{"formula": "MoSnO4", "sg": "I41md, #109", "xc": "DFT (r2SCAN)", "intensity reflection coefficient at 450 nm [%]": 17, "intensity reflection coefficient at 550 nm [%]": 13, "intensity reflection coefficient at 633 nm [%]": 9, "intensity reflection coefficient at 650 nm [%]": 9}
{"formula": "glassy hafnium niobium bismuth oxide (Hf0.69Nb0.25Bi0.06O2.095)", "xc": "r2SCAN+rVV10", "remark": "a learned potential made the glass", "Cahill–Pohl κ_min at 300 K [W m-1 K-1]": 0.85, "high-temperature k_min from the Cahill model [W m-1 K-1]": 0.93, "longitudinal acoustic (LA) sound velocity vLA [km/s]": 4.52, "shear sound velocity [km/s]": 2.39}
{"formula": "YCuZnAs2", "sg": "P3m1", "case": "electrons", "xc": "r2SCAN with spin–orbit coupling", "remark": "The undoped crystal's own electrons and holes change the coefficient by 10 μV/K or more up to 10¹⁸ per cm³ at 300 K, up to 10¹⁹ at 600 K and up to 10²⁰ at 900 K, and the second set's often at heavier doping and lower temperature too. Those values, of which some even have their sign reversed, hang on the gap, and on giving electrons and holes the same relaxation time. r2SCAN usually makes a gap too narrow. HSE06 gives these bands a gap of 0.37 eV", "highest power factor normalised by the relaxation time at 300 K with a Seebeck coefficient of magnitude no less than 100 microvolts per K [×10¹⁰ W/(m K² s)]": 14}
{"formula": "CdMg3Te4", "sg": "P-4m2, #115", "xc": "PBEsol+SOC", "calculated lowest direct band-gap energy E_dir [eV]": 1.558, "experiment": "CdMg3Te4 (alloy, F-43m): band gap 2.8 eV (film)"}
{"formula": "monoclinic zirconium(IV) oxide", "case": "Ni interstitial", "xc": "hybrid DFT (HSE06)", "remark": "further charges may be stable", "(3+/2+) CTL above the VBM [eV]": 0.42, "(3+/2+) CTL below the CBM [eV]": 4.84, "(2+/+) CTL above the VBM [eV]": 2.77, "(2+/+) CTL below the CBM [eV]": 2.48, "(+/0) CTL above the VBM [eV]": 4.41, "donor ionization energy (+/0) [eV]": 0.85}
{"formula": "CoTiS3O12", "sg": "Cc, #9", "xc": "r2SCAN+U", "average Bader charge of Co [e]": 1.57, "average Bader charge of Ti [e]": 2.50, "average Bader charge of S [e]": 4.14, "average Bader charge of O [e]": -1.37}
{"formula": "Mn3CrW2", "sg": "R-3m, #166", "xc": "DFT (r2SCAN)", "distance between the nearest chromium and manganese atoms [Å]": 2.37, "distance between the nearest tungsten and manganese atoms [Å]": 2.78}
{"formula": "alpha-strontium metatantalate", "case": "hole carriers", "xc": "r2SCAN with spin–orbit coupling", "remark": "The holes are so heavy that they may hop rather than move in bands, which the calculation assumes", "highest power factor normalised by the relaxation time at 300 K [×10¹⁰ W/(m K² s)]": 12, "highest power factor normalised by the relaxation time at 600 K [×10¹⁰ W/(m K² s)]": 13, "highest power factor normalised by the relaxation time at 900 K [×10¹⁰ W/(m K² s)]": 14}
{"formula": "Ca2MnInO5", "sg": "P21", "xc": "r2SCAN+U shifted to the HSE06 gap", "long-wavelength refractive index": 1.98, "high-frequency dielectric constant": 3.93, "589 nm refractive index": 2.04, "long-wavelength birefringence": 0.099, "birefringence at 589 nm": 0.110, "V-number": 20}
{"formula": "CuFeTeO6", "sg": "P42nm", "xc": "r2SCAN+U", "Cu spin moment magnitude (with SOC) [μB]": 1.00, "Fe spin moment magnitude (with SOC) [μB]": 3.94, "total spin moment M_spin with spin–orbit coupling (SOC) [μB per formula unit]": 3.00}
{"formula": "iseite (Mo3Mn2O8)", "xc": "rev-vdW-DF2", "formation energy per atom [eV per atom]": -1.94}
{"formula": "C15H17NO2", "sg": "P21", "xc": "r2SCAN+rVV10", "per-atom electron population of the occupied N(2p) states": 3.1, "centre of gravity of the occupied N 2p states with respect to the top of the valence band [eV]": -5.40}
{"formula": "Cu2MgSiTe3S", "sg": "Cm", "case": "at 300 K", "xc": "r2SCAN+rVV10", "κph [W m-1 K-1]": 4.7, "isotopically pure lattice thermal conductivity [W m-1 K-1]": 4.7, "κL at 100 nm grain size [W m-1 K-1]": 2.3, "phonon thermal diffusivity Dph [mm²/s]": 3.0, "isochoric heat capacity per unit volume [MJ/(m³ K)]": 1.54, "anharmonic phonon linewidth as a percentage of phonon frequency (weighted by heat capacity)": 2.0}
{"formula": "Zr(HPO3)2 (zirconium phosphite)", "sg": "P-3, #147", "xc": "r2SCAN+rVV10", "highest phonon frequency ω_max [cm⁻¹]": 2541, "centroid of the phonon DOS [cm⁻¹]": 657, "θD (from mean phonon frequency) [K]": 1261, "width of the largest phonon bandgap [cm⁻¹]": 1281, "energy of zero-point lattice vibrations [meV atom⁻¹]": 122.2, "specific heat cv at 298 K [J g⁻¹ K⁻¹]": 0.632}
{"formula": "MnN (manganese mononitride)", "sg": "F-43m, #216", "xc": "DFT (r2SCAN)", "formation energy per atom [eV per atom]": -0.44}
{"formula": "Ag2S2O7 (silver(I) disulfate)", "sg": "P-1, #2", "case": "hole carriers", "xc": "HSE06 with spin–orbit coupling", "remark": "The holes are so heavy that they may hop rather than move in bands, which the calculation assumes", "highest power factor normalised by the relaxation time at 300 K [×10¹⁰ W/(m K² s)]": 8.8, "highest power factor normalised by the relaxation time at 600 K [×10¹⁰ W/(m K² s)]": 11, "highest power factor normalised by the relaxation time at 900 K [×10¹⁰ W/(m K² s)]": 10}
{"formula": "Ni3TiSe2S2", "sg": "Cmm2", "xc": "DFT (r2SCAN)", "bulk modulus B0 [GPa]": 38}
{"formula": "PtTi4C2", "sg": "Cmcm, #63", "xc": "DFT (r2SCAN)", "L* (CIELAB colour)": 73, "a* coordinate in CIELAB color space": 1, "b* value": 0.00, "chroma in the CIE L*a*b* colour space": 1}
{"formula": "GaNdGe2O7", "sg": "P21/c, #14", "xc": "r2SCAN shifted to the HSE06 gap", "remark": "4f levels left out", "photon energy at which the direct absorption coefficient reaches 1 μm⁻¹ [eV]": 5.24, "calculated absorption onset relative to the band gap [eV]": 0.27, "photon energy at which the direct absorption coefficient reaches 10 μm⁻¹ [eV]": 6.10, "direct absorption coefficient at 589 nm [per μm]": 0.00, "ideal solar cell efficiency η (thickness L = 0.5 μm, direct absorption) [%]": 0.0}
{"formula": "AgCu5Pd4", "sg": "P4/mmm, #123", "xc": "DFT (r2SCAN)", "intensity reflection coefficient at 450 nm [%]": 56, "intensity reflection coefficient at 550 nm [%]": 62, "intensity reflection coefficient at 633 nm [%]": 64, "intensity reflection coefficient at 650 nm [%]": 64}
{"formula": "Hg2RaF8", "sg": "I422, #97", "xc": "hybrid DFT (HSE06)", "maximum magnitude of the atomic-sphere moment μ(Hg) [μB]": 0.35, "maximum magnitude of the atomic-sphere moment μ(F) [μB]": 0.17}
{"formula": "Rb2SnCl2F2", "sg": "Pnma", "xc": "r2SCAN+rVV10", "volume per atom [A^3/atom]": 26.0}
{"formula": "ZrS2 (zirconium disulphide)", "sg": "R-3m, #166", "case": "hole carriers", "xc": "HSE06 with spin–orbit coupling", "highest power factor normalised by the relaxation time at 300 K [×10¹⁰ W/(m K² s)]": 14, "highest power factor normalised by the relaxation time at 600 K [×10¹⁰ W/(m K² s)]": 34, "highest power factor normalised by the relaxation time at 900 K [×10¹⁰ W/(m K² s)]": 62}
{"formula": "PdCr2C", "sg": "R3m, #160", "xc": "DFT (r2SCAN)", "ε2 at 3 eV excluding the intraband (Drude) term": 17, "ε2 at 5 eV excluding the intraband (Drude) term": 8.5}